## RaU2O7 (space group I41/amd)
r2SCAN meta-GGA results
calculated least direct gap: 2.42 eV
calculated band gap with spin-orbit coupling: 1.99 eV

## monoclinic TlMnSbSe3 (space group No. 11)
r²SCAN+rVV10 results
calculated least direct gap: 1.01 eV
calculated band gap with spin-orbit coupling: 0.87 eV

## orthorhombic LiPdGeO4 (space group No. 74)
HSE06 hybrid DFT results
calculated least direct gap: 2.23 eV

## Sr2OI2 (space group Ibam)
HSE06 hybrid DFT results
calculated least direct gap: 4.44 eV

## monoclinic Cd3O2S (space group No. 9)
HSE06 hybrid DFT results
calculated least direct gap: 1.14 eV
calculated band gap with spin-orbit coupling: 1.14 eV

## cubic Rh2Zr2O7 (space group No. 227)
r2SCAN meta-GGA results
calculated least direct gap: 1.68 eV

## monoclinic LiInCl4 (space group No. 12)
HSE06 hybrid DFT results
calculated least direct gap: 4.57 eV
calculated band gap with spin-orbit coupling: 4.56 eV

## tetragonal ordered BiOI0.5Br0.5 (space group No. 99)
HSE06 hybrid DFT results
calculated least direct gap: 2.81 eV
calculated band gap with spin-orbit coupling: 1.87 eV
calculated least direct gap with spin-orbit coupling: 2.13 eV
observed: BiOI0.5Br0.5 (alloy, P4/nmm): band gap = 1.81 eV (diffuse-reflectance absorption edge)